Compound & Symmetry & System & Functional & Remark & Result & measured \\
\hline
cubic strontium bismuth tantalum oxide (Sr$_2$BiTaO$_6$) & Fm$\bar{3}$m, No. 225 & - & PBEsol & - & formation energy -2.5 eV per atom & - \\
epsilon-indium(II) selenide & P$\bar{6}$m2, No. 187 & Cu atom occupying a Se lattice site (site 1 of 2), substituted fraction x = 1/16 & HSE06 & doubtful & computed widest gap near the Fermi level 0.680 eV; net spin moment of the cell 0.500 μB; largest spin moment on one atom 0.039 μB & undoped InSe (P-6m2): band gap 1.31 eV (4 K, near-band-edge photoluminescence peak) \\
rhombohedral magnesium manganese bromide (Mg$_3$MnBr$_8$) & R$\bar{3}$m, No. 166 & - & r2SCAN+U+rVV10 & - & energy above hull 1 meV/atom; density 3.98 g/cm³ & - \\
orthorhombic TiNb$_4$ intermetallic & Fmmm, No. 69 & - & r2SCAN & - & density 7.79 g/cm³ & - \\
CdIn2SiO6 & R3 & +0.75% biaxial strain in the (0001) plane & r2SCAN & - & volume 12 Å³ per atom & - \\
K2HI & Pnma & - & r2SCAN+rVV10 & - & field gradient Vzz (H) 0.019 ×10²¹ V/m²; field gradient's asymmetry (H) 0.04; quadrupole coupling size (H) 0.0013 MHz; highest NQR line (H) 0.001 MHz; field gradient Vzz (I) -2.24 ×10²¹ V/m²; field gradient's asymmetry (I) 0.66 & - \\
trigonal lithium actinium bismuth hydride (LiAcBiH) & P3m1, No. 156 & - & r2SCAN shifted to the HSE06 gap with spin–orbit coupling & - & refractive index at long wavelengths 3.32; electronic permittivity 11.0; refractive index at 589 nm 4.88; birefringence at long wavelengths 0.116; birefringence at 589 nm 0.358; onset of direct absorption at 1 per μm 1.74 eV & - \\
orthorhombic magnesium lead germanide (Mg$_6$Pb$_2$Ge) & Immm, No. 71 & - & r2SCAN & - & mean Bader basin volume (Mg) 8.1 Å³; mean Bader basin volume (Pb) 60.7 Å³; mean Bader basin volume (Ge) 53.3 Å³ & - \\
K2ThSeS2 & C2/m & at 300 K & r2SCAN+rVV10 & - & lattice thermal conductivity within one 100 nm grain (a) 1.6 W/(m K); lattice thermal conductivity within one 100 nm grain (b) 1.4 W/(m K); lattice thermal conductivity within one 100 nm grain (c) 0.97 W/(m K) & - \\
tetragonal AgMnAuAsTe$_4$ & I$\bar{4}$, No. 82 & - & PBEsol & - & density of states within about 0.2 eV of the Fermi level 0.251 states/eV per atom; spin polarisation near the Fermi level 83.12 %; largest spin moment on one atom 3.748 μB & - \\
La2ZrScGe2 & Immm & at 8 GPa & HSE06 & - & lowest optical phonon at the zone centre (negative if imaginary) 73.98 cm⁻¹ & - \\
monoclinic Y$_4$AsTe$_2$S & P2/m, No. 10 & - & r2SCAN+rVV10 & - & wavelength (dip in reflectance) 410 nm; reflectance (dip in reflectance) 23 % & - \\
A15 Cr$_3$Ge & - & Zn atom occupying a Cr lattice site, substituted fraction x = 1/24 & PBEsol & - & density of states within about 0.4 eV of the Fermi level 0.778 states/eV per atom & - \\
monoclinic Fe$_2$Ni$_3$Rh$_4$ intermetallic & C2/m, No. 12 & - & r2SCAN & - & magnetisation 1.22 T; spin polarisation at Fermi level -26 % & - \\
In5Al3Sb8 & Cm & - & MACE-MPA-0 (machine-learned potential) & - & lowest optical phonon at the zone centre (negative if imaginary) 31.03 cm⁻¹ & - \\
tetragonal HfMn$_2$Cu$_3$ intermetallic & P4/mmm, No. 123 & same cell size and shape as HfMn$_2$Zn$_3$ & PBEsol+DMFT & - & largest lasting moment of a d shell in the paramagnet 3.620 μB; largest instantaneous moment of a d shell 3.741 μB & - \\